formula  space group  case  functional  remark  result  expt.
monoclinic C10H6N2O4  C2/c  -  r2SCAN+rVV10  -  electrons per atom (filled shells, N 2p) 2.6; band centre from the valence band top (filled shells, N 2p) -6.28 eV  -
monolayer SnS2 on Cu3Au(111)  -  -  r2SCAN+rVV10  the sheet didn't stay whole  unrelaxed work of separation 1.47 J/m²; spacing 2.06 Å; work function of the contact 4.78 eV; change of vacuum level on adding the sheet 0.353 eV  -
rhombohedral CaZnCdSeO6  R3  -  MACE-MPA-0 (machine-learned potential)  -  elastic constant C44 58.61 GPa; Poisson's ratio (Hill average) 0.300; longitudinal speed of sound in a polycrystal 6.057 km/s; transverse speed of sound in a polycrystal 3.236 km/s; elastic Debye temperature 469.6 K  -
cubic PdBi2  Pa-3  -  r²SCAN  -  bulk modulus 80 GPa  -
triclinic SrAg(SO4)2  P-1  -  r2SCAN shifted to the HSE06 gap  -  theoretical onset above band gap 0.05 eV; onset of direct absorption at 10 per μm 2.17 eV; direct absorption at 589 nm 0.00 per μm; efficiency of an ideal solar cell 0.5 μm thick by direct absorption 18.7 %  -
rhombohedral Ca3Sb2Te2S4  R-3m  -  r2SCAN+rVV10 shifted to the HSE06 gap  -  theoretical onset above band gap 0.22 eV; onset of direct absorption at 10 per μm 2.02 eV; direct absorption at 589 nm 14 per μm; efficiency of an ideal solar cell 0.5 μm thick by direct absorption 25.7 %  -
Ca2Zn2Ge3  Cmcm  -  r²SCAN  -  mean Bader basin volume (Ca) 14.2 Å³; mean Bader basin volume (Zn) 16.6 Å³; mean Bader basin volume (Ge) 26.7 Å³  -
ScHf2  C2/c  -  r²SCAN  -  states at the Fermi level per eV per atom of its element (Sc 3d) 0.75; states at the Fermi level per eV per atom of its element (Hf 5d) 0.67  -
HfZrO4  Pc  Mg(Hf)–Mg(Hf), ordered alloy  HSE06  the host may rearrange around Mg_Hf–Mg_Hf(0); the host may rearrange around Mg_Hf(+1); a lower state of Mg_Hf(+1) may be missing  binding energy (positive if they attract) (Fermi level at the host's own trapped hole's level) 1.05 eV  -
ZnCr2Se4  Fd-3m  neutral Cr vacancy, Cr-rich  r²SCAN  -  change of net moment -6 μB  -
trigonal Hf4SSe7  P3m1  -  optB88-vdW  -  mean electron effective mass 0.49 electron masses  -
CaAsO3  P-1  holes  r2SCAN + SOC  -  Seebeck coefficient at 900 K (doping 1e+18 per cm³) 785 μV/K; Seebeck coefficient at 900 K (doping 1e+19 per cm³) 586 μV/K; Seebeck coefficient at 900 K (doping 1e+20 per cm³) 388 μV/K; Seebeck coefficient at 900 K (doping 1e+21 per cm³) 188 μV/K  -
KAuO2  Cmcm  -  r²SCAN  -  volume 19 Å³ per atom  KAuO2 (Pmmm): volume = 15.75 Å³/atom (diffraction)
tetragonal Ti2InSb3  P-4m2  -  r²SCAN  -  states at Fermi level with spin-orbit coupling 0.23 per eV per atom  -
rhombohedral SrLaAsS  R3m  -  PBEsol  -  lowest optical phonon at the zone centre (negative if imaginary) 98.30 cm⁻¹  -
W3Ru3Pt2  Pmmm  99Ru Mössbauer spectrum  r²SCAN  -  mean isomer shift against Ru metal -0.11 mm/s  -
trigonal Pt3Cu2Ag  P-3m1  -  r²SCAN  -  width of hyperbolic range 0.00 eV; mean interband ε2 from 800 to 2500 nm 36  -
Cu3VSe4  P-43m  Cu on V's site, in the growth that favours it most  r2SCAN with HSE06 band edges  -  formation energy with Fermi level at valence band top (charge -3) 5.07 eV; formation energy with Fermi level at valence band top (charge -4) 7.26 eV  -
InGa3P3As  R3m  -1% biaxial strain in the (0001) plane  PBEsol  without LO-TO splitting  highest zone-center phonon frequency 365 cm⁻¹  -
ZnSnPSb  Cc  (010) surface, 12.7 Å film  vdW-DF-cx  -  surface electron affinity 4.5 eV  -
cubic Y3ScO6  Ia-3  Y(i)  HSE06  further charges may be stable  transition level above valence band (+3/+2) 3.47 eV; transition level below conduction band (+3/+2) 1.90 eV; transition level below conduction band (+2/+1) 0.98 eV  -
rhombohedral KNa2AlH6  R3  -  r2SCAN shifted to the HSE06 gap  -  onset of direct absorption at 1 per μm 4.70 eV; theoretical onset above band gap 0.84 eV; onset of direct absorption at 10 per μm 5.09 eV; direct absorption at 589 nm 0.00 per μm; efficiency of an ideal solar cell 0.5 μm thick by direct absorption 0.0 %  -
Ca2V2O7  C2/m  -  r²SCAN  -  volume 15 Å³ per atom  -
cubic Zn3MnSe4  P-43m  -  r²SCAN  -  mean Bader basin volume (Zn) 14.8 Å³; mean Bader basin volume (Mn) 15.2 Å³; mean Bader basin volume (Se) 31.9 Å³  -